DFT results

In the lab, Ni2SnTi (Fm-3m) shows a formation enthalpy of -187 kJ/mol (298 K, direct reaction calorimetry). In the lab, Ni2SnTi (AlCu2Mn type, Fm-3m) shows a density of 8.35 g/cm³ (powder, X-ray density). In the lab, Ni2SnTi (Heusler, Fm-3m) shows a Sommerfeld coefficient of 6.88 mJ/(mol K²). r²SCAN predicts that Ni$_2$SnTi in P6$_3$/mmc, hexagonal has an energy above hull (E$_{hull}$) of 96 meV atom⁻¹, an atomisation energy per atom of 4.70 eV/atom, a D(E$_F$) of 0.79 per eV per atom, a bare electronic specific heat coefficient γ of 7.48 mJ/(mol K²), a crystallographic density D$_x$ of 8.11 g/cc and a DFT+SOC formation energy of -0.388 eV/atom.

r²SCAN gives MoRhTa$_2$ in Fm$\bar{3}$m, cubic an energy above hull (E$_{hull}$) of 57 meV atom⁻¹, an atomisation energy per atom of 7.08 eV/atom, a D(E$_F$) of 0.81 per eV per atom, a bare electronic specific heat coefficient γ of 7.64 mJ/(mol K²), a crystallographic density D$_x$ of 14.37 g/cc and a DFT+SOC formation energy of -0.343 eV/atom.

r²SCAN gives Ir$_2$La$_2$TiZr in Ibam, orthorhombic an energy above hull (E$_{hull}$) of 22 meV atom⁻¹, an atomisation energy per atom of 6.15 eV/atom, a D(E$_F$) of 1.04 per eV per atom, a bare electronic specific heat coefficient γ of 14.70 mJ/(mol K²), a crystallographic density D$_x$ of 9.37 g/cc and a DFT+SOC formation energy of -0.737 eV/atom.

r²SCAN gives CaRh3Ge2 in P6/mmm an energy above hull (E$_{hull}$) of 11 meV atom⁻¹, an atomisation energy per atom of 5.12 eV/atom, a D(E$_F$) of 0.36 per eV per atom, a bare electronic specific heat coefficient γ of 5.04 mJ/(mol K²) and a crystallographic density D$_x$ of 8.03 g/cc.

r²SCAN predicts that Se$_2$Y in P4/nmm, tetragonal has an energy above hull (E$_{hull}$) of 43 meV atom⁻¹, an atomisation energy per atom of 4.85 eV/atom, a D(E$_F$) of 0.13 per eV per atom, a bare electronic specific heat coefficient γ of 0.90 mJ/(mol K²) and a crystallographic density D$_x$ of 5.95 g/cc.

r²SCAN gives BaIrInGe in P4/nmm an energy above hull (E$_{hull}$) of 98 meV atom⁻¹, an atomisation energy per atom of 4.45 eV/atom, a D(E$_F$) of 0.26 per eV per atom, a bare electronic specific heat coefficient γ of 2.40 mJ/(mol K²), a crystallographic density D$_x$ of 7.84 g/cc and a DFT+SOC formation energy of -0.573 eV/atom.

r²SCAN gives MgP$_3$Rh$_4$Sr$_2$ in P$\bar{4}$m2, tetragonal an energy above hull (E$_{hull}$) of 101 meV atom⁻¹, an atomisation energy per atom of 4.63 eV/atom, a D(E$_F$) of 0.41 per eV per atom, a bare electronic specific heat coefficient γ of 9.7 mJ/(mol K²) and a crystallographic density D$_x$ of 6.76 g/cc.

r²SCAN predicts that GaSc$_2$Si$_2$ in P4/mbm, tetragonal has an energy above hull (E$_{hull}$) of 34 meV atom⁻¹, an atomisation energy per atom of 4.73 eV/atom, a D(E$_F$) of 0.29 per eV per atom, a bare electronic specific heat coefficient γ of 3.45 mJ/(mol K²) and a crystallographic density D$_x$ of 4.14 g/cc.